Simulation summary

crystal & symmetry & system & expt. & theory & remark & result \\
\hline
orthorhombic samarium ruthenium germanide (Sm$_3$Ru$_2$Ge$_2$) & No. 57 & - & - & r²SCAN & - & mean imaginary part of the interband dielectric function from 800 to 2500 nm 37 \\
monoclinic Gd$_2$GeO$_5$ & No. 15 & - & - & r²SCAN & - & Bader partial charge averaged over Gd sites 2.20 e; Bader partial charge averaged over Ge sites 2.44 e; Bader partial charge averaged over O sites -1.37 e \\
monoclinic magnesium indium fluoride (MgInF$_5$) & No. 15 & - & - & r²SCAN & - & strongest IR peak position 586 cm-1; IR intensity of the most intense mode 376 km/mol; total intensity of the IR-active modes 1757 km/mol; max. polar LO freq. 680 cm-1 \\
calcite-type manganese(II) carbonate & - & temperature: 300 & thermal conductivity 3.85 W/(m K) (polycrystal, 97% dense, 304 K, measured on a machined disk) & HSE06 & without scattering by spins & lattice contribution to the thermal conductivity at room temperature, maximum over all directions (Boltzmann transport, HSE06) 5.69 W/m-K; orientation-averaged phonon thermal conductivity at room temperature excluding phonon-isotope scattering (BTE with the HSE06 hybrid functional) 5.67 W/m-K; lattice thermal conductivity along the a axis at room temperature from the Boltzmann transport equation with HSE06 5.69 W/m-K; b-axis lattice thermal conductivity at room temperature (HSE06, phonon BTE) 5.69 W/m-K; lattice thermal conductivity along the c axis at room temperature (BTE, HSE06) 5.51 W/m-K \\
β-AgVO3 & Cm & Fe on V's site, site 2a at 0.42 0 0.64 & - & HSE06 & further charges may be stable & (0/-) charge transition level above the VBM 0.71 eV; (0/-) charge transition level below the CBM 2.14 eV; (-/2-) charge transition level above the VBM 1.52 eV; (-/2-) charge transition level below the CBM 1.33 eV; (2-/3-) charge transition level above the VBM 2.23 eV; (2-/3-) charge transition level below the CBM 0.62 eV \\
TaMo2Te2Se4 & P3m1 & - & - & r2SCAN+rVV10 & - & μ$_{0M}$ 0.048 T; spin polarization of the density of states at the Fermi level -22 % \\
ZrO$_2$(111) (Fm$\bar{3}$m)/Cu$_2$MgSiSe$_4$(110) (Pmn2$_1$) heterojunction & - & - & - & r2SCAN+rVV10 with HSE06 band edges & - & hole barrier from ZrO$_2$ into Cu$_2$MgSiSe$_4$ -2.68 eV; electron barrier from Cu$_2$MgSiSe$_4$ into ZrO$_2$ 0.19 eV \\
rhombohedral strontium uranate & No. 166 & (11$\bar{2}$0) surface plane, 7.8 Å film & - & r2SCAN+D3(BJ)-ATM & - & VBM depth below vacuum 5.0 eV \\
CsIn3O5 & Pnma & - & - & r²SCAN & - & K/μ 2.55; compressional wave velocity 4.52 km s⁻¹; transverse sound velocity 2.30 km s⁻¹; mean sound velocity v$_m$ 2.57 km s⁻¹; Debye characteristic temperature 306 K; minimum lattice contribution to the thermal conductivity 0.81 W/m-K \\
cubic Cr$_4$SiSe$_8$ & No. 216 & - & - & HSE06 & - & theoretical lowest direct bandgap 0.77 eV \\
monoclinic KLYF & No. 14 & - & - & r²SCAN & without LO-TO splitting & highest-frequency Γ mode without LO–TO splitting 569 cm-1 \\
orthorhombic divanadium phosphide & No. 62 & - & - & r²SCAN & - & nearest-neighbour V–P distance 2.32 Å \\